## thallium lanthanum oxide TlLaO3 (P2_1/m)
DFT-r2SCAN results
computed bandgap: 1.70 eV

## AsIIr (P3m1), two-dimensional crystal, 2 layers
PBE+D3(BJ) results
cleavage energy: 0.83 J m⁻²

## alpha-zinc(II) chloride
DFT-r2SCAN results
crystal density: 2.92 g/cm^3
energy relative to the most stable decomposition products: -747 meV atom⁻¹
cohesion energy: 2.74 eV per atom
lab value: density = 2.91 g/cm³ (α); ZnCl2 (phase not stated): cohesive energy = 2.73 eV per atom (heats of formation)

## magnesium nickel cobalt oxide MgNi2Co2O5 (R-3m)
r2SCAN+U fit to orders, Monte Carlo results
Néel temperature T_N from a fit to the energies of magnetic orderings: 258 K

## CsTlWO4 (Pnma)
HSEsol results
computed bandgap: 5.02 eV

## tantalum tungsten boride TaW2B4 (Immm)
DFT-r2SCAN results
crystal density: 14.32 g/cm^3
energy relative to the most stable decomposition products: 29 meV atom⁻¹
cohesion energy: 7.46 eV per atom
electronic density of states at the Fermi level N(E_F): 0.30 per eV per atom

## MoO3·H2O (P-1)
r2SCAN+rVV10 results
static k value: 9.9

## lanthanum titanium oxide La2Ti4O11 (C2/m)
r2SCAN+U results
crystal density: 5.08 g/cm^3
energy relative to the most stable decomposition products: 39 meV atom⁻¹

## phosphoryl nitride (P3_2)
DFT-HSE06 results
computed smallest valence-to-conduction band separation at the same k-point: 7.42 eV

## actinium bismuth iodide Ac2BiI2 (R-3m)
vdW-DF3-opt2 results
crystal density: 7.12 g/cm^3
energy relative to the most stable decomposition products: 12 meV atom⁻¹
electronic density of states at the Fermi level N(E_F): 0.37 per eV per atom

## LuF2 (Fm-3m)
DFT-r2SCAN results
largest site-resolved magnetic moment: 0.17 μ_B
saturation magnetization: 0.25 T
abs((N_↑ − N_↓)/(N_↑ + N_↓)) at E_F: 5 %
energy advantage of parallel spin alignment over the best alternative arrangement: 99 meV per magnetic atom

## 3C-carborundum, at 4 GPa
DFT-r2SCAN results
volume per atom: 10.1 Å³/atom
lab value: SiC (F-43m) at ambient pressure: volume = 10.35 Å³/atom (diffraction)

## CoI6 (P42/n), transition: Néel
r2SCAN+U fit to orders, mean field results
Néel temperature in the mean-field approximation from a fit to the energies of magnetic configurations: 2 K

## Sc3NiAl5 intermetallic (Imma)
DFT-r2SCAN results
net spin moment: 0.00 Bohr magnetons per atom

## SrHg2IF (P4/nmm)
DFT-r2SCAN results
lowest of the three principal plasma energies: 0.01 eV
α_sol (flat surface): 72 %
LSPR quality factor −ε′/ε″ (λ = 1064 nm): 0.00
R at 1064 nm: 16 %
reflectance difference between polarizations at 1064 nm: 9 points

## Al2AsInP2 (I-4m2)
PET-OMat-S+D3(BJ) (machine-learned potential) results
bulk elastic modulus: 76 GPa